Calculated properties

r2SCAN predicts that Sc6Ni5Ge [Immm] has an energy above hull of 57 meV/atom, a cohesive energy of 4.79 eV/atom, a states at Fermi level of 0.67 per eV per atom, an unenhanced Sommerfeld coefficient of 19.0 mJ/(mol K²) and a density of 5.47 g/cm³.
r2SCAN predicts that Sc3Ge2 [P4/mbm] has an energy above hull of 84 meV/atom, a cohesive energy of 4.81 eV/atom, a states at Fermi level of 0.89 per eV per atom, an unenhanced Sommerfeld coefficient of 10.45 mJ/(mol K²) and a density of 4.65 g/cm³.
In the lab, HfSi (FeB type, Pnma) shows a density of 10.27 g/cm³. In the lab, HfSi (Pnma) shows a formation enthalpy of -142 kJ/mol (298 K). r2SCAN predicts that HfSi [Cmcm] has an energy above hull of 0.0 meV/atom, a cohesive energy of 6.37 eV/atom, a states at Fermi level of 0.22 per eV per atom, an unenhanced Sommerfeld coefficient of 1.04 mJ/(mol K²), a density of 10.17 g/cm³ and a formation energy with spin-orbit coupling of -0.859 eV/atom.
r2SCAN predicts that CrPt12Al3 [P4/mmm] has an energy above hull of 16 meV/atom, a cohesive energy of 5.77 eV/atom, a states at Fermi level of 0.89 per eV per atom, an unenhanced Sommerfeld coefficient of 33.8 mJ/(mol K²), a density of 17.42 g/cm³ and a formation energy with spin-orbit coupling of -0.597 eV/atom.
r2SCAN predicts that La2NiPdCu [P21/m] has an energy above hull of 44 meV/atom, a cohesive energy of 4.54 eV/atom, a states at Fermi level of 0.68 per eV per atom, an unenhanced Sommerfeld coefficient of 8.05 mJ/(mol K²) and a density of 7.70 g/cm³.
r2SCAN gives V2CrB2 [P4/mbm] an energy above hull of 20 meV/atom, a cohesive energy of 5.76 eV/atom, a states at Fermi level of 0.27 per eV per atom, an unenhanced Sommerfeld coefficient of 3.20 mJ/(mol K²) and a density of 6.17 g/cm³.
r2SCAN gives ordered HfGa0.5Al0.5 [Amm2] an energy above hull of 34 meV/atom, a cohesive energy of 5.29 eV/atom, a states at Fermi level of 0.51 per eV per atom, an unenhanced Sommerfeld coefficient of 2.42 mJ/(mol K²), a density of 10.19 g/cm³ and a formation energy with spin-orbit coupling of -0.507 eV/atom.
r²SCAN+rVV10 predicts that CaCeI4 [P2/m] has an energy above hull of 57 meV/atom, a cohesive energy of 3.71 eV/atom, a states at Fermi level of 0.48 per eV per atom, an unenhanced Sommerfeld coefficient of 6.78 mJ/(mol K²), a density of 4.60 g/cm³ and a formation energy with spin-orbit coupling of -1.622 eV/atom.
r2SCAN predicts that Pt2NbAl [P4/mmm] has an energy above hull of 31 meV/atom, a cohesive energy of 6.22 eV/atom, a states at Fermi level of 0.59 per eV per atom, an unenhanced Sommerfeld coefficient of 5.56 mJ/(mol K²), a density of 13.91 g/cm³ and a formation energy with spin-orbit coupling of -0.857 eV/atom.
r2SCAN predicts that Ba2Mn2NpN6 [R-3m] has an energy above hull of 40 meV/atom, a cohesive energy of 4.87 eV/atom, a states at Fermi level of 0.31 per eV per atom, an unenhanced Sommerfeld coefficient of 8.1 mJ/(mol K²), a density of 6.76 g/cm³ and a formation energy with spin-orbit coupling of -0.928 eV/atom.
r2SCAN predicts that Ba2Pt3 [Cmce] has an energy above hull of 0.0 meV/atom, a cohesive energy of 5.13 eV/atom, a states at Fermi level of 0.26 per eV per atom, an unenhanced Sommerfeld coefficient of 3.10 mJ/(mol K²), a density of 11.31 g/cm³ and a formation energy with spin-orbit coupling of -0.858 eV/atom.
r2SCAN predicts that Sr2Pd5As4 [Fmmm] has an energy above hull of 106 meV/atom, a cohesive energy of 3.94 eV/atom, a states at Fermi level of 0.40 per eV per atom, an unenhanced Sommerfeld coefficient of 10.4 mJ/(mol K²) and a density of 7.39 g/cm³.
r2SCAN gives Pd2PtGa8 [C2/m] an energy above hull of 63 meV/atom, a cohesive energy of 3.69 eV/atom, a states at Fermi level of 0.22 per eV per atom, an unenhanced Sommerfeld coefficient of 5.7 mJ/(mol K²), a density of 8.86 g/cm³ and a formation energy with spin-orbit coupling of -0.359 eV/atom.
r2SCAN predicts that Mg4Au2Ga3 [P-1] has an energy above hull of 82 meV/atom, a cohesive energy of 2.75 eV/atom, a states at Fermi level of 0.28 per eV per atom, an unenhanced Sommerfeld coefficient of 5.85 mJ/(mol K²), a density of 6.83 g/cm³ and a formation energy with spin-orbit coupling of -0.301 eV/atom.
r2SCAN gives Li2Mg2PdPtSn2 [P-4m2] an energy above hull of 3 meV/atom, a cohesive energy of 3.51 eV/atom, a states at Fermi level of 0.27 per eV per atom, an unenhanced Sommerfeld coefficient of 5.04 mJ/(mol K²), a density of 7.45 g/cm³ and a formation energy with spin-orbit coupling of -0.641 eV/atom.
r2SCAN predicts that B82 Ni2In has an energy above hull of 138 meV/atom, a cohesive energy of 3.91 eV/atom, a states at Fermi level of 0.49 per eV per atom, an unenhanced Sommerfeld coefficient of 3.45 mJ/(mol K²) and a density of 9.45 g/cm³.
When UIn3 (Pm-3m) is measured, the Sommerfeld coefficient is 40 mJ/(mol K²) and the formation enthalpy is -63.7 kJ/mol, or -0.165 eV/atom (AuCu3 type, 298 K, dynamic differential calorimetry). r2SCAN predicts that L12 UIn3 has an energy above hull of 0.0 meV/atom, a cohesive energy of 3.47 eV/atom, a states at Fermi level of 0.46 per eV per atom, an unenhanced Sommerfeld coefficient of 4.32 mJ/(mol K²), a density of 9.74 g/cm³ and a formation energy with spin-orbit coupling of -0.303 eV/atom.
r2SCAN gives Ca2TiPd3Sb4 [P-4m2] an energy above hull of 69 meV/atom, a cohesive energy of 3.89 eV/atom, a states at Fermi level of 0.28 per eV per atom, an unenhanced Sommerfeld coefficient of 6.7 mJ/(mol K²), a density of 6.77 g/cm³ and a formation energy with spin-orbit coupling of -0.754 eV/atom.
r2SCAN gives FeAl2 [Cmcm] an energy above hull of 57 meV/atom, a cohesive energy of 4.14 eV/atom, a states at Fermi level of 0.22 per eV per atom, an unenhanced Sommerfeld coefficient of 1.59 mJ/(mol K²) and a density of 4.59 g/cm³.
r2SCAN gives YbRh3C [Pm-3m] an energy above hull of 0.0 meV/atom, a cohesive energy of 5.63 eV/atom, a states at Fermi level of 1.44 per eV per atom, an unenhanced Sommerfeld coefficient of 16.95 mJ/(mol K²) and a density of 11.62 g/cm³.
r2SCAN gives CaNiRhAs2 [P4/nmm] an energy above hull of 0.0 meV/atom, a cohesive energy of 4.40 eV/atom, a states at Fermi level of 0.62 per eV per atom, an unenhanced Sommerfeld coefficient of 7.35 mJ/(mol K²) and a density of 6.96 g/cm³.
r2SCAN predicts that LiSc2MgHg4 [R-3m] has an energy above hull of 0.0 meV/atom, a cohesive energy of 2.09 eV/atom, a states at Fermi level of 0.36 per eV per atom, an unenhanced Sommerfeld coefficient of 6.80 mJ/(mol K²), a density of 9.57 g/cm³ and a formation energy with spin-orbit coupling of -0.508 eV/atom.
r2SCAN gives Ba4MgAu3 [Pmm2] an energy above hull of 46 meV/atom, a cohesive energy of 3.10 eV/atom, a states at Fermi level of 0.72 per eV per atom, an unenhanced Sommerfeld coefficient of 13.60 mJ/(mol K²), a density of 6.70 g/cm³ and a formation energy with spin-orbit coupling of -0.582 eV/atom.
r2SCAN gives Ca2Pt2In3Sn [Cm] an energy above hull of 0.0 meV/atom, a cohesive energy of 4.07 eV/atom, a states at Fermi level of 0.33 per eV per atom, an unenhanced Sommerfeld coefficient of 6.24 mJ/(mol K²), a density of 8.56 g/cm³ and a formation energy with spin-orbit coupling of -0.812 eV/atom.
r2SCAN gives Ta2Mo5 [R-3m] an energy above hull of 6 meV/atom, a cohesive energy of 6.45 eV/atom, a states at Fermi level of 0.44 per eV per atom, an unenhanced Sommerfeld coefficient of 7.35 mJ/(mol K²), a density of 12.32 g/cm³ and a formation energy with spin-orbit coupling of -0.157 eV/atom.
r2SCAN predicts that AlGe [Cmc21] has an energy above hull of 70 meV/atom, a cohesive energy of 3.67 eV/atom, a states at Fermi level of 0.14 per eV per atom, an unenhanced Sommerfeld coefficient of 0.66 mJ/(mol K²) and a density of 3.83 g/cm³.
r2SCAN predicts that B19 WIr [Pmma] has an energy above hull of 0.0 meV/atom, a cohesive energy of 7.85 eV/atom, a states at Fermi level of 0.59 per eV per atom, an unenhanced Sommerfeld coefficient of 2.80 mJ/(mol K²), a density of 20.99 g/cm³ and a formation energy with spin-orbit coupling of -0.298 eV/atom.
r2SCAN predicts that VFe6Rh [P4/mmm] has an energy above hull of 23 meV/atom, a cohesive energy of 4.88 eV/atom, a states at Fermi level of 0.40 per eV per atom, an unenhanced Sommerfeld coefficient of 7.44 mJ/(mol K²) and a density of 8.21 g/cm³.
r²SCAN+rVV10 gives InSn2Sb [I-42d] an energy above hull of 114 meV/atom, a cohesive energy of 3.08 eV/atom, a states at Fermi level of 0.015 per eV per atom, an unenhanced Sommerfeld coefficient of 0.12 mJ/(mol K²), a density of 5.59 g/cm³ and a formation energy with spin-orbit coupling of 0.012 eV/atom.
r2SCAN gives Zr2AgAl [I4/mmm] an energy above hull of 102 meV/atom, a cohesive energy of 4.70 eV/atom, a states at Fermi level of 0.78 per eV per atom, an unenhanced Sommerfeld coefficient of 7.40 mJ/(mol K²) and a density of 6.73 g/cm³.
r2SCAN predicts that Ca5CuGa4 [P4/mmm] has an energy above hull of 86 meV/atom, a cohesive energy of 2.94 eV/atom, a states at Fermi level of 0.47 per eV per atom, an unenhanced Sommerfeld coefficient of 11.1 mJ/(mol K²) and a density of 3.78 g/cm³.
r2SCAN gives Sr2ZnGa3 [Fmmm] an energy above hull of 17 meV/atom, a cohesive energy of 2.76 eV/atom, a states at Fermi level of 0.62 per eV per atom, an unenhanced Sommerfeld coefficient of 8.76 mJ/(mol K²) and a density of 4.86 g/cm³.